Simulation summary

According to PET-MAD-S 1.6+D3(BJ) (machine-learned potential), MgTa2Se2S2 [Pnnm] has an energy of formation of -1.26 eV per atom.

At the OFR2 level, PbTa2V2O11 [R-3m] shows an onset of strong absorption (10 per μm) of 3.323 eV, a reflectance at 589 nm of 18.15 %, a refractive index at 589 nm of 2.484, an extinction coefficient at 589 nm of 0.000, a refractive index at 193 nm of 1.849 and an extinction coefficient at 193 nm of 1.474.

According to r2SCAN+rVV10, Na3LaNd2Te6 [C2/m] has a nearest neighbours (Nd–Te) of 3.18 Å, a nearest neighbours (Na–Te) of 3.21 Å and a nearest neighbours (La–Te) of 3.22 Å.

According to DFT (PBEsol), the (1 0 0) surface of SmRh2B2C [I4/mmm] (3.8 Å film) has a work function of 3.95 eV.

At the HSE06 + spin-orbit coupling level, positive charge carriers (holes) in SrHI [P4/nmm] shows a highest power factor over relaxation time (300 K) of 3.9 ×10¹⁰ W/(m K² s), a highest power factor over relaxation time (600 K) of 10 ×10¹⁰ W/(m K² s) and a highest power factor over relaxation time (900 K) of 19 ×10¹⁰ W/(m K² s).

At the perturbation theory (r2SCAN) level, Sb4Te3S3 [R3m] shows an electronic permittivity, as AMSET was given it of 23.8.

At the DFT (r2SCAN) level, Hf3Mn2Ga6 [Pmmn] shows a largest atomic moment of 3.32 μB, a magnetisation of 0.00 T, a size of the spin polarisation at Fermi level of 0.00 % and a lead of parallel spins over the best other order of -40 meV per magnetic atom.

At the DFT (r2SCAN) level, MnFe2Ir5 [Pbam] shows a field gradient Vzz (Mn) of 2.46 ×10²¹ V/m², a field gradient's asymmetry (Mn) of 0.64, a quadrupole coupling size (Mn) of 19.6 MHz, a highest NQR line (Mn) of 5.50 MHz, a field gradient Vzz (Fe) of -1.04 ×10²¹ V/m² and a field gradient's asymmetry (Fe) of 0.89.

At the DFT (r2SCAN) level, CuGeF6 [P21/c] shows an electron mass (along [101]) of 5.8 m_e, an electron mass (along b) of 21 m_e and an electron mass (at 23° from a) of 26 m_e.

At the hybrid DFT (HSE06) level, RbKPaBr6 [P-31c] shows a theoretical least direct gap of 3.41 eV.

According to r2SCAN+rVV10 with HSE06 band edges, Sb incorporated on the Te sublattice in Sn3TeSe8 [R-3m] (in the growth that favours it most) (remark: further charges may be stable) has a formation energy with Fermi level in mid gap of 0.07 eV.

At the r2SCAN + spin-orbit coupling level, NaYSe2 [R-3m] shows a valence split off energy of 0.41 eV, a valence spin splitting of 0.00 meV, a valence spin splitting coefficient α of 0.00 eV Å, a conduction spin splitting of 0.00 meV and a conduction spin splitting coefficient α of 0.00 eV Å.

According to hybrid DFT (HSE06), NaYO2 [P63/mmc] (+2% uniaxial strain along [11-20]) has a volume of 14.2 Å³ per atom. In the lab, unstrained NaYO2 (C2/c) shows a volume of 13.62 Å³/atom (diffraction).

At the r2SCAN+rVV10 level, Sr2CaAuN [P4/mmm] shows a states at the Fermi level of 0.49 per eV per atom.

According to DFT (r2SCAN), the (02-21) surface of ferroelectric LiNbO3 has a surface energy of 1.17 J/m².

At the r2SCAN with HSE06 band edges level, interstitial Ag in orthorhombic AgAlO2 shows a transition level above valence band (+1/0) of 2.32 eV and a transition level below conduction band (+1/0) of 0.07 eV.

At the DFT (r2SCAN) level, Mg2Sn3O8 [P63mc] shows an energy above hull of 67 meV/atom, a cohesive energy of 4.91 eV/atom, a density of 5.61 g/cm³ and a formation energy with spin-orbit coupling of -2.143 eV/atom.

According to r2SCAN+rVV10, the (10-11) surface of BiPdTe [P63/mmc] (remark: perhaps lowered by a distortion) has a surface energy of 0.17 J/m².

According to DFT (r2SCAN), Rb2NaCo(CN)6 [P21/c] has a vibrational free energy (50 K) of 93 meV/atom, a vibrational free energy (100 K) of 90 meV/atom, a vibrational free energy (200 K) of 75 meV/atom, a vibrational free energy (298 K) of 53 meV/atom, a vibrational free energy (600 K) of -51 meV/atom and a vibrational free energy (1000 K) of -239 meV/atom.

At the DFT (r2SCAN) level, BaMgRh [P4/nmm] shows a states at the Fermi level per eV per atom of its element (Ba 5d) of 0.63 and a states at the Fermi level per eV per atom of its element (Rh 4d) of 0.34.

At the DFT (r2SCAN) level, SrMg2In6 [Immm] shows a width of hyperbolic range of 0.00 eV and a mean interband ε2 from 800 to 2500 nm of 30.

At the DFT (r2SCAN) level, Ti3CrGa2C2 [P3m1] shows an elastic constant (C11) of 301 GPa, an elastic constant (C12) of 65.8 GPa, an elastic constant (C13) of 71.4 GPa, an elastic constant (C33) of 288 GPa, an elastic constant (C44) of 120 GPa and an elastic constant (C14) of 2.7 GPa.

At the BEEF-vdW level, BaScGeF [P4/nmm] (-1% biaxial strain in the (110) plane) shows a volume of 25.7 Å³ per atom.

According to r2SCAN+U shifted to the HSE06 gap, FeRhF6 [R-3] has a refractive index at long wavelengths of 1.78, an electronic permittivity of 3.18, a refractive index at 589 nm of 1.85, a birefringence at long wavelengths of 0.041, a birefringence at 589 nm of 0.056 and a Abbe number of 12.

At the DFT (r2SCAN) level, D019 MoIr3 shows a volume of 14.4 Å³ per atom. Experiment gives it a volume of 14.29 Å³/atom (diffraction).

According to r2SCAN+rVV10, Ba2LaInTe4 [P2/m] has an electron mass (along b) of 0.32 m_e, an electron mass (along [101]) of 0.34 m_e and an electron mass (along [10−1]) of 3.4 m_e.

At the HSE06+BSE level, Mg2GeO4 [I-42d] shows a refractive index at 589 nm with excitons of 1.782. Measurements on Mg2GeO4 (Fd-3m) find a refractive index of 1.769 (powder, at 589 nm, grain immersion in white light).

At the hybrid DFT (HSE06) level, C8H20N2O4 [P-1] shows a theoretical least direct gap of 5.49 eV and a theoretical band gap with spin-orbit coupling of 5.48 eV.

At the DFT (LDA) level, ZnAl2Te4 [I-4] shows a hole mass (harmonic mean over directions) of 0.273 m_e.

At the r2SCAN+rVV10 level, PdVS2 [Ibam] shows an energy of formation of -0.78 eV per atom.

At the DFT (r2SCAN) level, SrCuBi [P63/mmc] shows a volume of 27.7 Å³ per atom.

According to r2SCAN+U+rVV10 shifted to the HSE06 gap, Cs2SnVBr6 [Fm-3m] has an onset of direct absorption at 10 per μm of 4.05 eV, a direct absorption at 589 nm of 0.00 per μm and an efficiency of an ideal solar cell 0.5 μm thick by direct absorption of 1.4 %.